DFT results

orthorhombic Ba3In2Sn2 (space group #71) by HSE06 → calculated electronic band gap 0.00 eV
orthorhombic ZnSb by r²SCAN → elastic stiffness constant C44 23.1 GPa, elastic stiffness constant C55 47.4 GPa, elastic stiffness constant C66 37.6 GPa
Hg2GeTe4 (space group I-4) by SevenNet-l3i5 (machine-learned potential) → lowest ω_opt(Γ) (< 0 if imaginary) 34.33 1/cm
tetragonal MnPt6In (space group #123) by MS2 → total magnetic moment per atom 0.53 μ_B/atom
monoclinic In2SiTe5 (space group #5) by r²SCAN+rVV10 → bulk modulus B 21 GPa
CuCrSe2 (space group R3m) by HSE06 → volume 19.3 Å3/atom; vs experiment: volume 18.89 Å³/atom (diffraction)
orthorhombic Zr6FeHg5 (space group #71) by r²SCAN → density of electronic states g(E) within roughly 0.4 eV on either side of the Fermi level 0.718 states/eV per atom
monoclinic Tl4LaF7 (space group #12) by r²SCAN+rVV10 → energy above hull (E_hull) 132 meV/atom, cohesive energy (E_coh) 4.30 eV per atom, density 7.42 g cm⁻³, SOC-corrected formation energy -2.589 eV per atom
orthorhombic SrNi2Si (space group #59) by r²SCAN → resistivity × MFP, worst axis 154 ×10⁻¹⁶ Ω m²
tetragonal La2RhPd3Sb4 (space group #115) by r²SCAN → ε2 at 0.5 eV excluding the intraband (Drude) term 58, ε2 at 0.75 eV excluding the intraband (Drude) term 45, ε2 at 1 eV excluding the intraband (Drude) term 26, ε2 at 1.25 eV excluding the intraband (Drude) term 18, ε2 at 1.5 eV excluding the intraband (Drude) term 15, ε2 at 2 eV excluding the intraband (Drude) term 16
Ac3AgHg2 (space group Cmmm) by r²SCAN → L* (CIELAB colour) 83, a* -1, yellowness (b*) -2, chroma C* 2
monoclinic Li5Si2As4 (space group #12) by r²SCAN → 3p-projected local density of states at the Fermi level per eV per silicon atom 0.006, 4s-projected local density of states at the Fermi level per eV per arsenic atom 0.004, 4p-projected local density of states at the Fermi level per eV per arsenic atom 0.16